Calculated properties

formula  space group  case  method  B$_0$ [GPa]  observed
W$_2$BeB$_3$  Pmm2, #25  -  DFT-PBEsol  306  -
InGaAlSb$_3$  Imm2, #44  -  PET-OMAD-S (machine-learned potential)  46  -
Ag3Pb  Pm-3m  -  DFT-PBE  67  -
LaCo2B2  I4/mmm  -  DFT-r2SCAN  144  -
body-centered cubic Nb  -  -  DFT-PBEsol  183  bulk modulus 175.7 GPa (isothermal, diamond anvil cell XRD)
A15 V3Si  Pm-3n  no spin  DFT-r2SCAN  209  V3Si (Pm-3n): bulk modulus 176 GPa (300 K)
WCuB  Cmcm, #63  -  DFT-PBE  235  -
HfMo<sub>2</sub>N<sub>4</sub>W  P2/m, No. 10  -  DFT-PBE  326  -
rock-salt YAs  Fm$\bar{3}$m, #225  -  DFT-PBEsol  83  -
MoTaCN  P4/mmm, #123  -  DFT-PBEsol  352  -
UIr$_2$Si$_2$  I4/mmm, #139  -  DFT-r2SCAN  187  -
anatase TiO$_2$  -  -  DFT-PBEsol  191  bulk modulus 183 GPa (anatase)
matlockite-type PbFBr  -  -  DFT-PBEsol  48  -
CuSe2  Pnnm  -  DFT-PBEsol  80  -
LaAl2As2  P-3m1  -  PET-OMat-S (machine-learned potential)  63  -
RuMo$_2$Se$_4$  P$\bar{1}$, #2  -  DFT-r2SCAN  48  -